Calculated properties

With HSE06 hybrid DFT, we obtain for the Pd-Ni-Au-In compound PdNiAuIn in #47 (-2% biaxial strain in the (001) plane) a density of states within about 0.2 eV of the Fermi level of 0.180 states/eV per atom, an energy relative to the unstrained cell of 8.622 meV/atom and a mean in-plane stress, positive in tension of -4.766 GPa. With DFT-LDA, we obtain for LuTaN2 (lutetium tantalum nitride) in #194 a density of states within about 0.2 eV of the Fermi level of 0.020 states/eV per atom. With DFT (PBEsol), we obtain for Ga4N3As in #156 (+3% biaxial strain in the (10-10) plane) a density of states within about 0.2 eV of the Fermi level of 0.158 states/eV per atom and a mean in-plane stress, positive in tension of 7.031 GPa. With DFT (PBEsol), we obtain for the Au-Sn-Bi compound Au4Sn2Bi3 in #12 a density of states within about 0.2 eV of the Fermi level of 0.464 states/eV per atom. With DFT (PBEsol), we obtain for NaFeF3 in Cmcm (-1% uniaxial strain along [010]) a density of states within about 0.2 eV of the Fermi level of 0.662 states/eV per atom, a spin polarisation near the Fermi level of -100 %, a largest spin moment on one atom of 3.646 μB, an energy relative to the unstrained cell of 0.344 meV/atom and a uniaxial stress, positive in tension of -0.594 GPa. In experiments on unstrained NaFeF3 (Pnma), the ordered moment is 4.242 μB (for Fe, powder neutron diffraction). With MS0, we obtain for Ba2IrPtSe6 (barium iridium platinum selenide) in #225 (at 6 GPa) a density of states within about 0.2 eV of the Fermi level of 1.021 states/eV per atom. Calculations on La6LuScO2 (lanthanum lutetium scandium oxide) in #225 with HSE06 hybrid DFT yield a density of states within about 0.2 eV of the Fermi level of 0.674 states/eV per atom. Calculations on the V-Nb compound V3Nb5 in #123 (on the lattice of V3Mo5) with DFT (PBEsol) yield a density of states within about 0.2 eV of the Fermi level of 1.432 states/eV per atom.